DFT results

## trigonal KScMnCl6 (space group P312, trigonal)
TASK results
net magnetization: 0.56 μB per atom

## LaVI5O16 (space group P21/c)
PBE+D3 results
net magnetization: 0.04 μB per atom

## orthorhombic Co6Ge2B (space group Amm2, orthorhombic)
DFT-r2SCAN results
net magnetization: 0.00 μB per atom

## CaSn2Te3 (space group P-3m1)
DFT-r2SCAN results
net magnetization: 0.00 μB per atom

## orthorhombic YAl (space group Cmcm, orthorhombic)
DFT-r2SCAN results
remark: the magnetic order is undecided
net magnetization: 0.20 μB per atom

## tetragonal TmMg7 (space group I4/mmm, tetragonal)
DFT-r2SCAN results
remark: 4f moments left out
net magnetization: 0.00 μB per atom

## CoNbO4 (space group C2/m)
BEEF-vdW results
net magnetization: 0.00 μB per atom

## wolframite nickel tungstate, 8 GPa
PBEsol+U results
net magnetization: 0.33 μB per atom

## tetragonal YMnCoGe2 (space group I-4m2, tetragonal)
DFT-r2SCAN results
net magnetization: 0.00 μB per atom

## NiCu (space group P-6m2)
DFT-r2SCAN results
net magnetization: 0.00 μB per atom

## triclinic AgTiF6 (space group P-1, triclinic)
DFT-r2SCAN results
net magnetization: 0.00 μB per atom

## tetragonal Sr2CuFeO3S (space group P4/nmm, tetragonal)
DFT-r2SCAN results
net magnetization: 0.00 μB per atom

## tetragonal BaMnAgP (space group P4/nmm, tetragonal)
DFT-r2SCAN results
net magnetization: 0.00 μB per atom

## Nd5AsSe5 (space group C2/m)
DFT-r2SCAN results
remark: 4f moments left out
net magnetization: 0.00 μB per atom

## trigonal Pt2Co7Ni (space group P3m1, trigonal), 20 GPa
DFT-r2SCAN results
net magnetization: 1.37 μB per atom

## hexagonal MnPt3 (space group P63/mmc, hexagonal)
AM05 results
net magnetization: 1.06 μB per atom
measured: MnPt3 (Pm-3m): net moment = 1.01 μB/atom (give or take 0.08, on a bulk sample)

## cubic Tl2Mn2O7 (space group Fd-3m, cubic)
r2SCAN+U results
net magnetization: 0.55 μB per atom
measured: saturation moment per atom = 0.498 μB (pyrochlore)

## monoclinic Ho2Cr2C3 (space group C2/m, monoclinic)
DFT-r2SCAN results
remark: 4f moments left out
net magnetization: 0.00 μB per atom

## Ruddlesden-Popper K3Ni2F7
r2SCAN+U results
net magnetization: 0.00 μB per atom

## monoclinic Li3Cr2ZrS6 (space group C2/m, monoclinic)
DFT-r2SCAN results
net magnetization: 0.00 μB per atom

## Ta2W3Ge2Si8 (space group I4/mmm)
r2SCAN+rVV10 results
net magnetization: 0.00 μB per atom

## FeB-type MnB (space group Pnma)
vdW-DF3-opt2 results
net magnetization: 0.90 μB per atom
measured: saturation moment per atom = 0.96 μB

## Mn3PS8 (space group R-3m)
r2SCAN+rVV10 results
net magnetization: 0.00 μB per atom

## tetragonal Sc4TaTiCo6 (space group I4/mmm, tetragonal)
DFT-r2SCAN results
remark: doubtful
net magnetization: 0.28 μB per atom

## monoclinic Bi2CrSbS6 (space group P21/m, monoclinic)
r2SCAN+rVV10 results
remark: the magnetic order is undecided
net magnetization: 0.30 μB per atom

## tetragonal LiNiGaF6 (space group P42nm, tetragonal)
r2SCAN+U results
net magnetization: 0.00 μB per atom

## Ba2Cu(AsO4)2 (space group C2/m)
DFT-r2SCAN results
net magnetization: 0.00 μB per atom

## monoclinic Cs3Cu2CdCl9 (space group C2/m, monoclinic)
r2SCAN+U+rVV10 results
net magnetization: 0.00 μB per atom

## CrPt2Si3 (space group Pmc21)
DFT-r2SCAN results
net magnetization: 0.00 μB per atom

## Zr6SiTe2 (space group P-62m)
DFT-r2SCAN results
net magnetization: 0.12 μB per atom

## monoclinic Cu3NiO5 (space group C2/c, monoclinic)
DFT-HSE06 results
net magnetization: 0.11 μB per atom

## trigonal Hf2TiC3 (space group P-3m1, trigonal)
DFT-r2SCAN results
net magnetization: 0.00 μB per atom